{"formula": "ordered Sc₀.₇₅Ga₀.₂₅N", "sg": "Cmmm", "case": "-1.5% biaxial strain in the (010) plane", "xc": "GGA-PBEsol", "lowest zone-center optical phonon frequency (negative if imaginary) [cm^-1]": 59.30}
{"formula": "K₂RhNp₃O₁₂ (potassium rhodium neptunium oxide)", "sg": "P1", "xc": "r2SCAN+U", "formation energy relative to the convex hull [meV per atom]": 99, "density ρ [g cm⁻³]": 5.67}
{"formula": "fcc Au", "case": "dilute Y dopant", "xc": "r²SCAN", "remark": "it replaces Au", "ΔH_sol (elemental solute reference) [eV]": -2.63, "enthalpy of dissolution per solute atom at saturation [eV]": 0.51, "ΔV [Å³ per solute atom]": 8.5, "strongest solute–vacancy binding energy among neighboring sites [eV]": 0.02}
{"formula": "Al3 Ir2 Ni1 Ti1 Zr2", "sg": "Amm2", "xc": "r²SCAN", "(ρλ)_max (worst transport axis) [×10⁻¹⁶ Ω m²]": 115}
{"formula": "Al1 Cu2 Hf2 In1 Ni2", "sg": "P4̄m2", "xc": "r²SCAN", "spectral reflectance R(λ) at 450 nm [%]": 38, "spectral reflectance R(λ) at 550 nm [%]": 39, "spectral reflectance R(λ) at 633 nm [%]": 48, "spectral reflectance R(λ) at 650 nm [%]": 49}
{"formula": "Ag1 La3 Si1 Te7", "sg": "P6₃", "xc": "r2SCAN+rVV10", "electron density-of-states effective mass [m_e]": 0.95, "electron effective density of states (Nc) at 300 K [cm^-3]": 2.3e+19, "energy of the next conduction band above the lowest one [eV]": 0.30, "hole effective mass mp* [m_e]": 1.0, "hole DOS mass mdh [m_e]": 1.7, "valence-band effective DOS at 300 K [cm^-3]": 5.7e+19}
{"formula": "Y₂MgVO₆ (yttrium magnesium vanadium oxide)", "sg": "P2₁/c", "xc": "r2SCAN+U and HSE06", "highest polar LO phonon frequency [cm^-1]": 752}
{"formula": "2H-YCuO₂", "sg": "P6₃/mmc", "xc": "HSE06+BSE", "Eb^exc of the direct-exciton ground state [eV]": 0.846, "refractive index at 589 nm including excitonic effects": 2.348}
{"formula": "Y-Sc-Zn compound YSc₃Zn₈", "sg": "P3m1", "xc": "r²SCAN", "imaginary part of the dielectric constant due to interband transitions at 0.5 eV": 96, "imaginary part of the dielectric constant due to interband transitions at 0.75 eV": 53, "imaginary part of the dielectric constant due to interband transitions at 1 eV": 34, "imaginary part of the dielectric constant due to interband transitions at 1.25 eV": 36, "imaginary part of the dielectric constant due to interband transitions at 1.5 eV": 24, "imaginary part of the dielectric constant due to interband transitions at 2 eV": 14}
{"formula": "InGaCr₂O₆ (indium gallium chromium oxide)", "sg": "R3", "xc": "r2SCAN+U", "remark": "without LO-TO splitting", "maximum zone-center phonon frequency (no LO-TO splitting) [cm^-1]": 665}
{"formula": "Ta2C", "sg": "P-31m", "xc": "r²SCAN", "ΔEf [eV/atom]": -0.6, "observed": "Ta2C (P-3m1): formation enthalpy -200.4 kJ/mol, or -0.6924 eV/atom (powder, 298 K, torsion-effusion CO equilibrium pressures at 1740-1900 K)"}
{"formula": "Nb₂O₃ (niobium oxide)", "sg": "P6₃22", "xc": "r²SCAN", "cell volume per atom [Å³/atom]": 12}
{"formula": "B1 Cs1 S2", "sg": "R3̄c", "xc": "r2SCAN+rVV10 shifted to the HSE06 gap", "threshold energy for direct absorption of 1 per micrometer [eV]": 4.10, "computed absorption threshold measured from the band-gap energy [eV]": 0.24, "threshold energy for direct absorption of 10 per micrometer [eV]": 4.42, "α at 589 nm (direct transitions only) [per μm]": 0.00, "theoretical maximum power conversion efficiency of a 0.5 μm thick solar cell from direct absorption [%]": 0.0}
{"formula": "Mg-Sc-Ni compound Mg₂Sc₂Ni", "sg": "I4/mmm", "case": "-2% biaxial strain in the (001) plane", "xc": "OFR2", "cell volume per atom [Å³/atom]": 20}
{"formula": "BaNdAgS₃ (barium neodymium silver sulfide)", "sg": "Cmcm", "xc": "HSE06", "remark": "4f levels left out", "computed band gap [eV]": 2.4}
{"formula": "Ge2 Li2 S5", "sg": "Pmm2", "xc": "r2SCAN+D4", "computed minimum direct band gap [eV]": 1.64, "computed band gap with SOC [eV]": 1.64}
{"formula": "Cd2 Pb2 S1 Se3", "sg": "Cm", "xc": "LDA", "remark": "doubtful: it includes the strain energy of another functional's geometry", "ΔEf [eV/atom]": -0.6}
{"formula": "Ni-Pd compound NiPd", "sg": "R3̄m", "xc": "r²SCAN", "cell volume per atom [Å³/atom]": 13}
{"formula": "Ag2 Mg1 S1 Se3 Si1", "sg": "Cm", "case": "point defect V_Se, site 2a at 0.66 0 0.25", "xc": "r2SCAN with HSE06 band edges", "zero-phonon line for electron capture in charge state +2 [eV]": 1.20, "lattice reorganization energy λ (e⁻ capture, initial q = +2) [eV]": 0.84, "mean phonon energy of the q → q − 1 electron-capture transition with q = +2 [meV]": 14, "lower bound on the electron–phonon coupling strength (Huang–Rhys S) for electron capture at defect charge +2": 59.3, "classical activation energy for non-radiative electron capture by a centre of charge +2 [eV]": 0.04}
{"formula": "Hf-Zr-Rh compound HfZr₂Rh", "sg": "P4/mmm", "xc": "r²SCAN", "computed band gap [eV]": 0.0}
{"formula": "Ba1 Mo1 O6 Sr1 Zn1", "sg": "F4̄3m", "xc": "LDA+U", "static dielectric constant ε0": 46}
{"formula": "ilmenite-type CuVO₃", "sg": "R3̄", "case": "positive charge carriers (holes)", "xc": "HSE06+SOC", "peak τ-scaled power factor σS²/τ at 300 K [×10¹⁰ W/(m K² s)]": 35, "peak τ-scaled power factor σS²/τ at 600 K [×10¹⁰ W/(m K² s)]": 35, "peak τ-scaled power factor σS²/τ at 900 K [×10¹⁰ W/(m K² s)]": 32}
{"formula": "Ru-V-In compound Ru₂VIn", "sg": "P4/mmm", "xc": "r²SCAN", "imaginary part of the dielectric constant due to interband transitions at 3 eV": 33, "imaginary part of the dielectric constant due to interband transitions at 5 eV": 10}
{"formula": "InGa₂Te₂ (indium gallium telluride)", "sg": "R3m", "xc": "SG4", "density of states within about 0.2 eV of the Fermi energy [states/eV per atom]": 0.310}